Calculated properties

| Crystal | Space group | Case | Functional | Calculated band gap [eV] | measured |
|---|---|---|---|---|---|
| titanium(IV) oxyhydroxide | Amm2, orthorhombic | - | r²SCAN+rVV10 | 2.96 | - |
| CdZnSiTe4 | Ama2, orthorhombic | - | PBE0@PBE | 2.68 | - |
| Cs2Ti2GeO7 | P-42_1m, tetragonal | - | r²SCAN+rVV10 | 5.01 | - |
| Li2O | Fm-3m | -3% biaxial strain in the (001) plane, other dimensions held | GW (G₀W₀@PBEsol) | 7.49 | unstrained Li2O (Fm-3m): band gap = 8.0 eV |
| ScInN2 | P4/mmm, tetragonal | 6 GPa | GW (G₀W₀@LDA) | 1.58 | - |
| Rb3NaMgTeO6 | C2, monoclinic | - | DFT-HSE06 | 4.29 | - |
| In2PAs | R-3m, rhombohedral | - | DFT-PBEsol | 0.00 | - |
| antiperovskite Ca3TlN | - | - | DFT-PBE | 0.00 | - |
| LiCoGe | P63/mmc | - | DFT-r2SCAN | 0.00 | - |
| CdZn3S4 | Pm, monoclinic | (100) in-plane biaxial strain of -2.4%, no out-of-plane cell relaxation | DFT-r2SCAN | 2.44 | Cd0.25Zn0.75S (alloy, P63mc): band gap = 3.2 eV (film, optical absorption) |
| magnesium nitride chloride | R-3m, rhombohedral | - | DFT-HSE06 | 3.33 | - |
| RbCuSe | Cmcm | - | DFT-HSE06 | 2.56 | - |